formula  space group  case  method  remark  result  lab value
LiTi2Br8  No. 12  -  r2SCAN+U+rVV10  -  Ti–Br nearest-neighbor distance 2.34 Å; Li–Br nearest-neighbor distance 2.71 Å  -
CaF2  Pnma  -  r2SCAN  -  bulk modulus B 84.8 GPa  bulk modulus = 74.5 GPa (PbCl2 type)
CaTaO2N  Pmc21  (100) surface, ending in N over Ta, from the bulk band edges  r2SCAN  -  surface electron affinity χ 3.65 eV  -
Ba8Bi5As  No. 82  -  r2SCAN+rVV10  -  bulk modulus K 29 GPa  -
VPd2Pt  I4/mmm  -  r2SCAN  -  N(E_F) with SOC 0.74 per eV per atom  -
AgIn5Te8  No. 111  -  M05-2X  -  calculated smallest direct gap 3.465 eV  AgIn5Te8 (alloy, I-42m): band gap = 0.99 eV (UV-vis absorption)
TiGeO4  No. 14  antimony replacing germanium (Sb_Ge)  r2SCAN with HSE06 band edges  further charges may be stable  unpaired electron count at charge +1 0.00; unpaired electron count at charge 0 1  -
HfTiGaSi2  No. 8  -  PBEsol  -  electronic DOS in a window of about ±0.4 eV centered on the Fermi energy 0.483 states/eV per atom; enthalpy of mixing ΔH_mix from the Immm end members Hf2GaSi2 and Ti2GaSi2 12.99 meV atom⁻¹  -